Simulation summary

We ran MS2 on VCoSi (vanadium cobalt silicide) (F-43m) (+1.6% biaxial strain in the (001) plane) and found that its atomic volume is 13.3 Å³ per atom. In experiments on unstrained VCoSi (Pnma), the volume is 12.23 Å³/atom (293 K, diffraction).

When La2Zn4Al3Ge (P-4m2) is calculated with r2SCAN, the theoretical VBM–CBM gap is 0.00 eV.

When CsKSiF<sub>6</sub> (P312) is calculated with HSE06, the theoretical E<sub>g</sub>^dir is 8.43 eV and the theoretical E<sub>g</sub>^SOC is 8.43 eV.

When La2Mg4RuAg (Amm2) is calculated with r2SCAN, the superconducting gap Δ is 0.094 meV, the London penetration depth λ<sub>L</sub> is 77 nm, the ξ is 520 nm, the electronic heat capacity coefficient renormalised by electron-phonon coupling is 21 mJ/(K² mol of formula units), the density of states at the Fermi level for both spins is 0.75 per eV per atom and the ħΩ_p is 3.1 eV.